r2SCAN meta-GGA gives HfTaMn₂ [P4/mmm] a hull distance of 100 meV per atom, an atomization energy per atom of 5.24 eV atom⁻¹, a DOS(EF) of 0.52 per eV per atom, a γ_band of 4.88 mJ/(mol K²), a density of 13.15 g/cm³ and a formation energy per atom including spin-orbit coupling of -0.059 eV atom⁻¹.

Experimentally, RhBi2 (P21/c) has a density of 11.79 g/cm³ (arsenopyrite, 298 K). r2SCAN meta-GGA gives RhBi2 [P21/c] a hull distance of 0.0 meV per atom, an atomization energy per atom of 3.56 eV atom⁻¹, a DOS(EF) of 0.17 per eV per atom, a γ_band of 1.23 mJ/(mol K²), a density of 11.63 g/cm³ and a formation energy per atom including spin-orbit coupling of -0.163 eV atom⁻¹.

Measurements on Pt2Al (Pmma) find a formation enthalpy of -264 kJ/mol (quoted from the de Boer 1988 and Pretorius 1991 compilations). r2SCAN meta-GGA gives Pt₂Al [Pnma] a hull distance of 0.0 meV per atom, an atomization energy per atom of 5.89 eV atom⁻¹, a DOS(EF) of 0.36 per eV per atom, a γ_band of 2.55 mJ/(mol K²), a density of 15.82 g/cm³ and a formation energy per atom including spin-orbit coupling of -0.863 eV atom⁻¹.

r2SCAN meta-GGA gives BaLaAl₂Ge₂ [P-3m1] a hull distance of 24 meV per atom, an atomization energy per atom of 4.15 eV atom⁻¹, a DOS(EF) of 0.40 per eV per atom, a γ_band of 5.70 mJ/(mol K²) and a density of 5.07 g/cm³.

r2SCAN meta-GGA gives Sc8Te [P-62m] a hull distance of 12 meV per atom, an atomization energy per atom of 4.13 eV atom⁻¹, a DOS(EF) of 0.97 per eV per atom, a γ_band of 20.61 mJ/(mol K²), a density of 3.68 g/cm³ and a formation energy per atom including spin-orbit coupling of -0.295 eV atom⁻¹.

r2SCAN meta-GGA gives Ti4GaAs [P4/mcc] a hull distance of 100 meV per atom, an atomization energy per atom of 4.68 eV atom⁻¹, a DOS(EF) of 0.47 per eV per atom, a γ_band of 6.66 mJ/(mol K²) and a density of 5.76 g/cm³.

r2SCAN meta-GGA predicts that half-Heusler LuPdBi has a hull distance of 0.0 meV per atom, an atomization energy per atom of 4.53 eV atom⁻¹, a DOS(EF) of 0.013 per eV per atom, a γ_band of 0.09 mJ/(mol K²), a density of 11.3 g/cm³ and a formation energy per atom including spin-orbit coupling of -0.919 eV atom⁻¹.

r2SCAN meta-GGA predicts that Y₃GeC [Pnma] has a hull distance of 14 meV per atom, an atomization energy per atom of 5.47 eV atom⁻¹, a DOS(EF) of 0.45 per eV per atom, a γ_band of 5.35 mJ/(mol K²) and a density of 5.22 g/cm³.

r2SCAN meta-GGA gives Sc₅Ru₃ [P6₃/mcm] a hull distance of 93 meV per atom, an atomization energy per atom of 5.33 eV atom⁻¹, a DOS(EF) of 0.67 per eV per atom, a γ_band of 12.72 mJ/(mol K²) and a density of 5.82 g/cm³.

r2SCAN meta-GGA gives Ca₃AuIn₃Ge₂ [P-62m] a hull distance of 0.0 meV per atom, an atomization energy per atom of 3.42 eV atom⁻¹, a DOS(EF) of 0.17 per eV per atom, a γ_band of 3.69 mJ/(mol K²), a density of 6.33 g/cm³ and a formation energy per atom including spin-orbit coupling of -0.694 eV atom⁻¹.

r2SCAN meta-GGA gives NbNiRuRh [Pmmm] a hull distance of 14 meV per atom, an atomization energy per atom of 6.04 eV atom⁻¹, a DOS(EF) of 0.76 per eV per atom, a γ_band of 7.16 mJ/(mol K²) and a density of 10.77 g/cm³.

r2SCAN meta-GGA predicts that HoPt₂ [Fd-3m] (remark: 4f levels left out) has a hull distance of 61 meV per atom, a DOS(EF) of 0.49 per eV per atom, a γ_band of 3.45 mJ/(mol K²), a density of 16.71 g/cm³ and a formation energy per atom including spin-orbit coupling of -1.182 eV atom⁻¹.

r2SCAN meta-GGA predicts that Sr₃Ga₃Al₈ [Immm] has a hull distance of 128 meV per atom, an atomization energy per atom of 3.28 eV atom⁻¹, a DOS(EF) of 0.34 per eV per atom, a γ_band of 11.2 mJ/(mol K²) and a density of 3.73 g/cm³.

r2SCAN meta-GGA gives LaHfCo₁₀ [Pmmm] a hull distance of 76 meV per atom, an atomization energy per atom of 4.82 eV atom⁻¹, a DOS(EF) of 0.77 per eV per atom, a γ_band of 21.8 mJ/(mol K²), a density of 9.15 g/cm³ and a formation energy per atom including spin-orbit coupling of -0.023 eV atom⁻¹.

r2SCAN+rVV10 predicts that KCuSe₃ [C2/c] has a hull distance of 46 meV per atom, an atomization energy per atom of 3.16 eV atom⁻¹, a DOS(EF) of 0.20 per eV per atom, a γ_band of 2.40 mJ/(mol K²) and a density of 4.69 g/cm³.

r2SCAN meta-GGA predicts that LiCdZnF₆ [P4₂nm] has a hull distance of 46 meV per atom, an atomization energy per atom of 3.40 eV atom⁻¹, a DOS(EF) of 0.26 per eV per atom, a γ_band of 5.49 mJ/(mol K²) and a density of 4.59 g/cm³.